B3LYP gives zinc-blende cadmium(II) telluride an E$_f$ of -0.65 eV atom⁻¹. Experimentally, it has a formation enthalpy of -102.6 kJ/mol, or -0.5317 eV/atom (298 K).
r2SCAN meta-GGA predicts that AuRhLaCa in Amm2 has an absorption cross section per particle volume (C$_{abs}$/V) for a small sphere immersed in water, 400 to 700 nm of 18 μm²/μm³ and an absorption cross section per particle volume (C$_{abs}$/V) for a small sphere immersed in water, 700 to 1350 nm of 5.5 μm²/μm³.
r2SCAN meta-GGA predicts that CsTe$_2$O$_6$ in R$\bar{3}$m has a modulus of rigidity (G) of 74.3 GPa, a Young modulus of 184 GPa, a Poisson's ratio (μ) of 0.24, a density of 5.66 g/cm³, a bulk modulus of 116 GPa and an A^U of 0.10.
rVV10 predicts that Br1 Cu1 I3 Zn1 in P1, triclinic has a lowest optical-branch frequency at the BZ center (negative for an imaginary mode) of 43.55 cm⁻¹.
r2SCAN meta-GGA predicts that Sc$_6$P$_2$O in P2$_1$/c has a modulus of rigidity (G) of 62.8 GPa, a Young modulus of 154 GPa, a Poisson's ratio (μ) of 0.23, a density of 3.58 g/cm³, a bulk modulus of 94.1 GPa and an A^U of 0.37.
r2SCAN meta-GGA predicts that CuPt$_6$Mn in Fm$\bar{3}$m has an imaginary part of the interband dielectric function at 0.5 eV of 102, an imaginary part of the interband dielectric function at 0.75 eV of 92, an imaginary part of the interband dielectric function at 1 eV of 61, an imaginary part of the interband dielectric function at 1.25 eV of 36, an imaginary part of the interband dielectric function at 1.5 eV of 28 and an imaginary part of the interband dielectric function at 2 eV of 22.
vdW-DF3-opt2 predicts that rhombohedral elemental selenium in R$\bar{3}$ (at p = 3 GPa) has a hole effective mass (harmonic mean over directions) of 0.224 m0. Experiment gives Se (trigonal, P3121) at ambient pressure a hole mass of 1.4 m_e (density-of-states).
r2SCAN meta-GGA predicts that W$_2$Ti$_2$Ba$_5$O$_{15}$ in P$\bar{3}$m1 has a modulus of rigidity (G) of 74 GPa and a Young modulus of 188 GPa.
r2SCAN+rVV10 predicts that HfUSrS$_6$ in P$\bar{3}$1c has a Hf–S nearest-neighbor distance of 2.53 Å, a U–S nearest-neighbor distance of 2.55 Å and a Sr–S nearest-neighbor distance of 2.99 Å.
Boltzmann equation in PET-MAD, on a structure that the potential relaxed and DFT didn't predicts that Bi$_4$SrSi$_3$O$_{13}$ in P6$_3$ (temperature: 300) has an average phonon linewidth as a percentage of frequency at room temperature from a BTE calculation with a machine learning potential (MLP) of 8.22 %.
r2SCAN+U+rVV10 predicts that Ti3TeCl7 in P3m1 (remark: One compound that might be among its lowest competing phases, Ti5Te6 (structure by analogy, space group P-3m1, with 33 atoms in its primitive cell), went uncalculated, so the energy above the hull may be too low) has a ΔE$_{hull}$ of 30 meV/atom.
PET-OMat-S (machine-learned potential) predicts that MoRu2 in C2/m (+2% uniaxial strain along [100]) has a strain energy per atom of 5.501 meV/atom and an applied uniaxial stress (σ > 0 for tension) of 5.976 GPa.
PBEsol, at the ground state's structure predicts that takedaite (tricalcium borate) has a Ce(III) 5d level depth below E$_C$ (est.) of 1.06 eV.
r2SCAN+rVV10 predicts that ScLa$_3$Sb$_2$ in Immm has a mean atoms-in-molecules (AIM) charge on La of 1.01 e, a mean atoms-in-molecules (AIM) charge on Sc of 0.86 e and a mean atoms-in-molecules (AIM) charge on Sb of -1.95 e.
HSE06 hybrid DFT predicts that GaNa$_5$Ge$_2$ in P2$_1$/m has a computed largest eigenvalue gap in the neighborhood of the Fermi level of 0.394 eV and a computed energy gap between occupied and unoccupied states of 0.394 eV.
DFT (PBEsol) predicts that AlBiBr$_6$ in R$\bar{3}$ has an E$_{onset}$ (α = 10 μm⁻¹) of 2.658 eV, an optical reflectance for 589 nm light of 24.58 %, an optical constant n at 589 nm of 2.967, an Im(ñ) at 589 nm of 0.000 and an optical constant n at 193 nm of 1.776.
DFT (PBEsol) predicts that BaRhO3 in Pnma has a compression modulus of 77 GPa.
r2SCAN meta-GGA predicts that GaGe$_2$Sb in I$\bar{4}$2d has an average volume per atom of 26.0 Å^3/atom.
r2SCAN+U gives InMnBiO$_6$ in P$\bar{3}$1c a largest sphere-integrated spin magnetisation of 2.59 μ_B.
r2SCAN meta-GGA predicts that Al4NP2Sb in Pmm2 has an average volume per atom of 19.1 Å^3/atom.
r2SCAN meta-GGA gives Au$_5$Cs$_7$O$_2$ in Immm a compression modulus of 16 GPa.
r2SCAN meta-GGA gives IrCa$_2$Sr$_2$O$_6$ in C2 a site-resolved magnetic moment (Ir) of 0.46 μ_B. Experiment gives IrCa2Sr2O6 (K4CdCl6-derived rhombohedral, R-3) an ordered moment of 0.66 μB (single crystal, for Ir, single-crystal neutron diffraction refinement).
r2SCAN + SOC predicts that hole transport in LaTa$_7$O$_{19}$ (lanthanum heptatantalate) in P$\bar{6}$c2 (remark: The holes are so heavy that they may hop rather than move in bands, which the calculation assumes) has a Seebeck coefficient at room temperature and a carrier concentration of 1e+18 cm⁻³ of 722 μV K⁻¹, a Seebeck coefficient at room temperature and a carrier concentration of 1e+19 cm⁻³ of 524 μV K⁻¹, a Seebeck coefficient at room temperature and a carrier concentration of 1e+20 cm⁻³ of 328 μV K⁻¹ and a Seebeck coefficient at room temperature and a carrier concentration of 1e+21 cm⁻³ of 141 μV K⁻¹.
r2SCAN+rVV10 gives Fm-3m TiN(100) on F-43m VFeSb(110), fit 2 a shortest interatomic distance across the interface of 2.10 Å and an interface dipole of -1.34 eV.
r2SCAN meta-GGA predicts that the (001) surface of Sc5Te2 in Cmcm (ending in Sc5Te2 over Sc5Te2) has an electron work function of 3.26 eV.
r2SCAN+rVV10 predicts that ordered SrSe$_{0.2}$S$_{0.8}$(31$\bar{2}$) in C2/m (top layer Sr$_5$SeS$_4$, then Sr$_5$SeS$_4$) has a change in distance of the outermost Sr atoms from the slab midplane on relaxation of -0.06 Å, a change in distance of the outermost S atoms from the slab midplane on relaxation of -0.02 Å and a change in distance of the outermost Se atoms from the slab midplane on relaxation of 0.11 Å.
PET-MAD-S 1.6 (machine-learned potential) gives Ti4Si2CN in P-3m1 an elastic stiffness c44 of 148.1 GPa, a ν$_{VRH}$ of 0.228, a polycrystalline longitudinal sound velocity of 8.125 km/s, a polycrystalline transverse sound velocity of 4.823 km/s and a Debye temperature derived from elastic moduli of 682.5 K.
r2SCAN+U predicts that Fe$_3$O$_4$F$_2$ in C2/m has a first-order pressure coefficient of the electronic gap of -5.4 meV/GPa, a computed dE_g/d ln V of 0.81 eV, a computed a$_V$ (lowest direct gap) of 0.29 eV, a logarithmic volume derivative of the magnetic moment of 0.22 and a bulk modulus of 152 GPa.
r2SCAN+D4 predicts that TiTe$_5$ in Cmcm (orbitals: Te Ti) has an ionisation energy of a free-standing layer of 4.40 eV, a vacuum-level shift from one side of a freestanding layer to the other of 0.00 eV, a computed E$_g$(monolayer) − E$_g$(bulk) of 0.00 eV, a net sheet magnetisation of a free-standing layer of 0 μB per nm² and an exfoliation energy normalised by in-plane area of 14.4 meV/Å².
r2SCAN meta-GGA gives Al$_5$Ga$_6$ in C2/m a real part of the dielectric function at 633 nm of -46 and an imaginary dielectric function ε$_2$(633 nm) of 32.
r2SCAN+rVV10 predicts that C7H4BrF2NO in P212121 has an average volume per atom of 11.4 Å^3/atom.
r2SCAN+rVV10 gives HgSrCs$_2$Cl$_6$ in Fm$\bar{3}$m a highest NQR transition frequency for Cl of 8.31 MHz.